MoS2Te2W (space group P3m1, #156); GW (G₀W₀@PBE); calculated band-gap energy 0.8 eV
aluminum antimonide (AlSb), under 4 GPa; GLLB-SC; calculated band-gap energy 1.9 eV [experiment: AlSb (F-43m) at ambient pressure: band gap = 1.65 eV (indirect)]
LiAlBr4 (space group Cmcm); HSE06; calculated band-gap energy 5.1 eV
lithium copper oxide (LiCuO) (space group I4/mmm, #139); HSE06; calculated band-gap energy 2.3 eV
thorium zirconium oxide (ThZrO4) (space group C2/c, #15); HSE06; calculated band-gap energy 6.0 eV
Cs4AgCl3 (space group Pm-3m); HSE06; calculated band-gap energy 2.1 eV
ScN (space group P63mc), on the lattice of GaN; HSE03; calculated band-gap energy 3.9 eV [experiment: unstrained ScN (Fm-3m): band gap = 0.9 eV]
cesium tantalum tin arsenide (Cs3TaSnAs4) (space group Cmc21, #36); HSE06; calculated band-gap energy 1.2 eV
Th-Ni-Sn compound ThNiSn (space group Pnma, #62); r2SCAN; calculated band-gap energy 0.0 eV
KAgSe (space group P4/nmm); HSE06; calculated band-gap energy 1.4 eV
Cd2SeTe (space group R3m, #160), +3% (0001) biaxial strain, out-of-plane dimension fixed; PBEsol; calculated band-gap energy 0.2 eV
RhAsS (space group Pca21); HSE06; calculated band-gap energy 1.9 eV [experiment: RhAsS (phase not stated): band gap = 1.2 eV]
TiGeCSi (space group P3m1), (11-20) surface, 5.4 Å film; PBEsol; calculated band-gap energy 0.5 eV
K2NiF4-type O4Sr2V; PBE+U; calculated band-gap energy 1.0 eV [experiment: O4Sr2V (I4/mmm): band gap = 0.2 eV (film, optical conductivity)]
orthorhombic GeN2Zn; PBEsol; calculated band-gap energy 1.8 eV [experiment: band gap = 3.3 eV (orthorhombic)]
A15 Zr3Au (space group Pm-3n); r2SCAN; calculated band-gap energy 0.0 eV [experiment: band gap = 0 eV (a metal, no gap)]